r²SCAN+rVV10 run on K6CdTe4 (space group P63mc) finished: volume = 39.3 A^3/atom
DFT-r2SCAN run on La2NiRhO6 (space group #14) finished: volume = 12.2 A^3/atom
DFT-r2SCAN run on B11 ZrAg, uniaxial strain ε = +1.2% along [110] finished: volume = 20.1 A^3/atom; vs measured: unstrained ZrAg (P4/nmm): volume = 19.85 Å³/atom (diffraction)
DFT-r2SCAN run on Sr2ZnGaS (space group #160) finished: volume = 26.5 A^3/atom
DFT-r2SCAN run on Sr3SnS (space group #62) finished: volume = 35.6 A^3/atom
DFT-PBEsol run on In2AlAs3 (space group #119) finished: volume = 26.3 A^3/atom
r²SCAN+rVV10 run on RbCo2Sb2 (space group #139) finished: volume = 24.9 A^3/atom
r²SCAN+U run on Mn2CrSbO6 (space group P21/c) finished: volume = 10.6 A^3/atom; vs measured: volume = 10.63 Å³/atom (300 K, diffraction)
r²SCAN+U run on MnPd2F6 (space group #65) finished: volume = 13.8 A^3/atom
PET-OMat-S (machine-learned potential) run on 2H-LiNbS2 finished: volume = 16.0 A^3/atom; vs measured: volume = 15.49 Å³/atom (diffraction)
DFT-PBE run on aluminum metaborate (space group #5) finished: volume = 19.6 A^3/atom
DFT-r2SCAN run on rutile-type ruthenium(IV) oxide, +3% (001) biaxial strain finished: volume = 10.8 A^3/atom; vs measured: unstrained RuO2 (P42/mnm): volume = 10.45 Å³/atom (diffraction)
DFT-PBE run on D022 hafnium trialuminide finished: volume = 17.3 A^3/atom
SCAN run on Ca2TeS (space group #123) finished: volume = 28.0 A^3/atom
r²SCAN+D4 run on SiH2IF (space group #36) finished: volume = 21.6 A^3/atom
DFT-r2SCAN run on NaLiNi2Ge2 (space group #99) finished: volume = 17.2 A^3/atom